First-principles data

1. SbNbO4 (space group Pna21), -0.5% biaxial strain in the (001) plane: r²SCAN lattice parameter along the a axis 5.539 Å, lattice parameter b 4.908 Å, c-axis lattice parameter 11.94 Å, theoretical density 5.701 g/cm3, average nearest-neighbor distance 1.921 Å, minimum distance from Sb to its nearest neighbors 2.013 Å; vs experimental value: SbNbO4 (Pna21): a = 5.557, b = 4.932, c = 11.795 Å (diffraction, on the paper's own axes); unstrained SbNbO4 (stibiocolumbite, Pna21): density 5.728 g/cm³ (calculated from X-ray cell)
2. PbSnSTe (space group R3m, #160), bismuth-for-tellurium substitution (Bi_{Te}), 1 in 7: r²SCAN lattice parameter along the a axis 4.367 Å, c-axis lattice parameter 21.47 Å, average nearest-neighbor distance at the 6-coordinate dopant site 3.170 Å, relative change in volume per atom -0.287 %